Computed values

| formula | space group | case | method | remark | result | experiment |
|---|---|---|---|---|---|---|
| AlPdBa2 | R3m | - | r2SCAN+rVV10 | - | quadrupole coupling size (Al) 4.99 MHz; highest NQR line (Al) 1.50 MHz | - |
| Nb6CaCs2Cl18 | R-3 | - | r2SCAN+rVV10 | - | field gradient Vzz (Cs) 2.44 ×10²¹ V/m²; field gradient's asymmetry (Cs) 0.00; quadrupole coupling size (Cs) 0.203 MHz; highest NQR line (Cs) 0.043 MHz; field gradient Vzz (Ca) -0.35 ×10²¹ V/m²; field gradient's asymmetry (Ca) 0.00 | - |
| ScAlSe3 | Ama2 | holes | r2SCAN + spin-orbit coupling | - | Seebeck coefficient at 600 K (doping 1e+18 per cm³) 560 μV/K; Seebeck coefficient at 600 K (doping 1e+19 per cm³) 363 μV/K; Seebeck coefficient at 600 K (doping 1e+20 per cm³) 175 μV/K; Seebeck coefficient at 600 K (doping 1e+21 per cm³) 60 μV/K | - |
| La2Ti2O7 | P21 | holes | r2SCAN + spin-orbit coupling | The holes are so heavy that they may hop rather than move in bands, which the calculation assumes | Seebeck coefficient at 600 K (doping 1e+18 per cm³) 774 μV/K; Seebeck coefficient at 600 K (doping 1e+19 per cm³) 575 μV/K; Seebeck coefficient at 600 K (doping 1e+20 per cm³) 377 μV/K; Seebeck coefficient at 600 K (doping 1e+21 per cm³) 183 μV/K | - |
| Ga2CoMn | P2_1/c | - | r²SCAN | - | volume 13.9 Å³/atom | Ga2CoMn (Fm-3m): volume = 12.47 Å³/atom (diffraction) |
| Sr2MnMoN4 | Pmmn | - | r2SCAN shifted to the HSE06 gap | - | calculated onset above band gap 0.49 eV; onset of direct absorption at 10 per μm 2.87 eV; direct absorption at 589 nm 0.00 per μm; efficiency of an ideal solar cell 0.5 μm thick by direct absorption 12.6 % | - |
| ZrAgAl2 | P4/mmm | - | r²SCAN | - | density 5.954 g/cm³; mean distance to the nearest neighbour 2.898 Å; lattice constant a 4.209 Å; lattice constant c 3.983 Å; mean distance from the Ag site to its 12 nearest neighbours 2.924 Å | - |
| ZnHg3S4 | P-43m | cadmium atom occupying a zinc lattice site, 1 in 4 | PET-OMat-S+D3(BJ) (machine-learned potential) | - | substitution energy 0.33 eV | - |
| Pnnm InS(010) on Cmcm SnSe(111) | - | - | r2SCAN+rVV10 | - | work of separation 1.01 J/m²; shortest distance across 2.55 Å; interface dipole 1.35 eV | - |
| Rh2Ni2AsP | P4mm | - | r²SCAN | - | shear modulus 80.3 GPa; Young's modulus 215 GPa; Poisson ratio 0.34; density 9.52 g/cm³; hydrostatic bulk modulus 217 GPa; universal anisotropy index 0.19 | - |
| orthorhombic CuGeO3 | Pmma | - | r²SCAN | - | largest atomic moment 0.69 μB; magnetisation 0.00 T; lead of parallel spins over the best other order -26 meV per magnetic atom | - |
| Be | P6_3/mmc | - | LDA | - | density of states within about 0.4 eV of the Fermi level 0.064 states/eV per atom | - |